Compound	Symmetry	Case	Method	Remark	Cell volume per atom [Å³/atom]	experiment
YPtGe	P-6m2, #187	-	r2SCAN	-	19.9	-
Sc3AgAl2	P4/mmm, #123	-	HISS	doubtful: it relaxed to a cell whose proportions differ from the given one's by over 8%	19.6	-
La3RuZn2	P4/mmm, #123	-	HISS	-	25.7	-
KSrAsO4	P212121	-	r2SCAN	-	15.3	-
K4ZnBiSb	R3m, #160	-	PBEsol	-	42.6	-
TlBa2LaCu2O7	Pmm2, #25	-	r2SCAN	-	14.9	-
C6H8O5	P2/c, #13	at a pressure of 3 GPa	r²SCAN+D3(BJ)	-	7.3	C6H8O5 (P2/c) at ambient pressure: volume = 8.54 Å³/atom (203 K, diffraction)
W2RuPt	P4/mmm	-	r2SCAN	-	14.9	-